First-principles data

DFT-r2SCAN predicts that Cs2PbSi [P-42c] (temperature: 300) has a lattice thermal conductivity κ_L in the c direction at 300 K from the phonon BTE with the r2SCAN functional of 0.16 W/(m K).
DFT-r2SCAN gives Ag2MgGeS4 [Pc] (temperature: 300) a lattice thermal conductivity κ_L in the c direction at 300 K from the phonon BTE with the r2SCAN functional of 0.63 W/(m K).
DFT-r2SCAN predicts that ScGaO3 [C2/m] (temperature: 300) has a lattice thermal conductivity κ_L in the c direction at 300 K from the phonon BTE with the r2SCAN functional of 17.94 W/(m K).
r²SCAN+rVV10 predicts that 1T-SnSe2 (temperature: 300) has a lattice thermal conductivity κ_L in the c direction at 300 K from the phonon BTE with the r2SCAN functional of 1.52 W/(m K). Experiment gives it a thermal conductivity of 0.9 W/(m K) (single crystal, along c, 300 K, laser flash).
r²SCAN+rVV10 predicts that chalcopyrite ZnSiAs2 (temperature: 300) has a lattice thermal conductivity κ_L in the c direction at 300 K from the phonon BTE with the r2SCAN functional of 21.22 W/(m K). Experimentally, it has a thermal conductivity of 14 W/(m K) (300 K).
r²SCAN+rVV10 predicts that BiScTe3 [R3m] has a lattice thermal conductivity κ_L in the c direction at 300 K from the phonon BTE with the r2SCAN functional of 0.97 W/(m K), a phonon mean free path at which the normalized cumulative κ_L reaches 0.5 (BTE with r2SCAN, T = 300 K) of 36.4 nm and a four-phonon scattering rate of heat-carrying phonons normalized to their total rate at 300 K (Boltzmann equation, r2SCAN functional) of 7.6 %.
r²SCAN+rVV10 predicts that Hg3BeTe4 [I-42m] (temperature: 300) has a lattice thermal conductivity κ_L in the c direction at 300 K from the phonon BTE with the r2SCAN functional of 0.57 W/(m K).
r²SCAN+rVV10 predicts that ordered W0.5Mo0.5Te2 [Cm] (temperature: 300) has a lattice thermal conductivity κ_L in the c direction at 300 K from the phonon BTE with the r2SCAN functional of 3.27 W/(m K).
r²SCAN+rVV10 gives NbRe5Te8 [P1] (temperature: 300) a lattice thermal conductivity κ_L in the c direction at 300 K from the phonon BTE with the r2SCAN functional of 6.19 W/(m K).